{"formula": "NiCoSi", "sg": "No. 62", "xc": "r²SCAN", "formation energy [eV per atom]": -0.42}
{"formula": "Hg2CdCa3", "sg": "No. 164", "xc": "PET-OMAD-S (machine-learned potential)", "polycrystalline shear wave velocity [km s⁻¹]": 1.758, "Debye temperature derived from elastic moduli [K]": 196.5}
{"formula": "CoLa3O6", "sg": "No. 36", "case": "double counting: following, kelvin: 600", "xc": "PBEsol+DMFT at 600 K with no U on the anions", "magnetic-ion character at the poorer band edge in DMFT, set to 0 if gapless or if a wide band determines the gap [%]": 56}
{"formula": "AgInSe2", "sg": "Pna21", "xc": "r2SCAN+rVV10", "atomic volume [Å3/atom]": 27.6, "measured": "AgInSe2 (I-42d): volume 27.27 Å³/atom (diffraction)"}